## LuZnSi (P-6m2)
PBEsol results
net magnetization: 0.00 μ_B/atom

## cuprous oxide (Cmme, orthorhombic), neutral vacant copper site (Va_Cu) (site 1 of 2), (110)-oriented, in-plane biaxial strain of +2.4%, supercell size 24 atoms
PBE results
computed largest gap near EF: 0.452 eV
computed ε(lowest unoccupied) − ε(highest occupied): 0.000 eV
measured: undoped Cu2O (Pn-3m): band gap = 2.2 eV (0 K)

## antifluorite Li2Te (Fm-3m)
r2SCAN+rVV10 results
crystallographic density Dx: 3.45 g/cm³
energy relative to competing phases: -243 meV per atom
cohesive energy: 3.09 eV/atom
measured: density = 3.39 g/cm³ (fluorite, X-ray), cohesive energy = 2.97 eV per atom (heats of formation)

## GdCuGa (Pnma)
r²SCAN results
net magnetization: 2.48 μ_B/atom

## AgCoF3 (Cmmm)
r2SCAN+U results
crystallographic density Dx: 6.05 g/cm³
energy relative to competing phases: 84 meV per atom

## ordered Mg2Cd0.5Zn0.5N2 (R-3m, rhombohedral)
r²SCAN results
E_form: -0.56 eV/atom

## ordered In0.5Ga0.5Te (R3m, rhombohedral)
r²SCAN results
net magnetization: 0.00 μ_B/atom

## In2AlP3 (P-3m1, trigonal)
PET-OMAD-S (machine-learned potential) results
E_form: -0.12 eV/atom

## HfNi2Si2 (I4/mmm, tetragonal)
phonons alone in r2SCAN, at 300 K results
electronic mean free path ℓ at T = 300 K calculated with r²SCAN: 8.8 nm

## PdCuSn2 (P-3m1, trigonal)
PBEsol results
ρ(300 K): 8.5 uOhm cm

## TmRh3B (Pm-3m)
PBE results
crystallographic density Dx: 11.14 g/cm³
energy relative to competing phases: -52 meV per atom
density of states at the Fermi level: 0.77 per eV per atom

## Ni2BeSi2 (P-3m1, trigonal)
PBEsol results
E_form: -0.54 eV/atom

## Mn4O5 (I4/m, tetragonal)
r²SCAN results
E_form: -1.96 eV/atom

## La2CoIrO6 (P21/c, monoclinic)
PBE+U results
net magnetization: 0.20 μ_B/atom

## Sr2AlOsO6 (C2, monoclinic)
r2SCAN+rVV10 results
maximum local magnetic moment: 1.12 μB
magnetization: 0.00 T
ferromagnetic stabilization energy relative to the lowest competing magnetic order: -254 meV per magnetic atom

## InAl5N6 (Cm, monoclinic), uniaxially strained by -1% along [100]
PBEsol+D3(BJ) results
electron effective mass: 0.31 m_0

## SnBrCl (Pnma, orthorhombic)
r2SCAN+rVV10 results
E_form: -1.03 eV/atom

## delafossite CuAlO2 (R-3m)
vdW-DF results
computed lowest direct bandgap: 2.741 eV

## MnNi2Pt (P4/mmm), transition: Curie
PBE force theorem, mean field results
Curie point from molecular-field theory with force-theorem exchange constants: 877 K

## antimony oxybromide (P4/nmm, tetragonal)
vdW-DF3-opt2 results
crystallographic density Dx: 6.04 g/cm³
energy relative to competing phases: -23 meV per atom

## ordered AlP0.5As0.5 (P-4m2, tetragonal), (001) plane strained biaxially by +1.5%
GFN1-xTB (tight binding) results
strain energy per atom: 2.699 meV per atom
average in-plane stress (tensile positive): 1.314 GPa

## barium zirconate (P63/mmc, hexagonal)
r²SCAN results
mean atomic volume: 15.5 Å³/atom
measured: BaZrO3 (Pm-3m): volume = 14.73 Å³/atom (diffraction)

## K2W4O13 (C2)
r²SCAN results
mean atomic volume: 15.4 Å³/atom

## Fe2S3 (Imm2)
r²SCAN results
energy relative to competing phases: 65 meV per atom

## ZnIr2Se4 (Fd-3m)
r²SCAN results
high-frequency dielectric constant: 12.52

## BaAg (Pm-3m)
PBEsol with the coupling to phonons results
electronic heat capacity coefficient γel: 7.13 mJ/(mol K²)

## BaCu2Se2 (I4/mmm, tetragonal)
LDA results
mean atomic volume: 20.1 Å³/atom
measured: volume = 21.52 Å³/atom (diffraction)

## NbWO2Cl4 (C2/m, monoclinic)
r2SCAN+rVV10 results
crystallographic density Dx: 4.81 g/cm³
energy relative to competing phases: 10 meV per atom
cohesive energy: 5.10 eV/atom
density of states at the Fermi level: 0.24 per eV per atom

## tetragonal lead titanate (P4mm, tetragonal)
HSE06 results
computed Eg^dir: 3.96 eV
crystallographic density Dx: 7.41 g/cm³
energy relative to competing phases: -15 meV per atom
measured: density = 7.78 g/cm³ (ceramic)

## CdSc2Si2O8 (P-3c1, trigonal)
MACE-MPA-0 (machine-learned potential) results
lowest zone-center optical phonon frequency (negative if imaginary): 42.61 cm⁻¹

## In (I4/mmm), +1.5% shear strain between [001] and [100]
PBEsol results
λep: 0.914
mean free path le of conduction electrons at 300 K: 9.599 nm
measured: unstrained In (I4/mmm): electron–phonon coupling constant = 0.81

## rock-salt cadmium sulfide (Fm-3m, cubic)
LDA (VWN) results
remark: doubtful: it includes the strain energy of another functional's geometry
total energy per atom referenced to the wurtzite (B4) structure: 71.80 meV per atom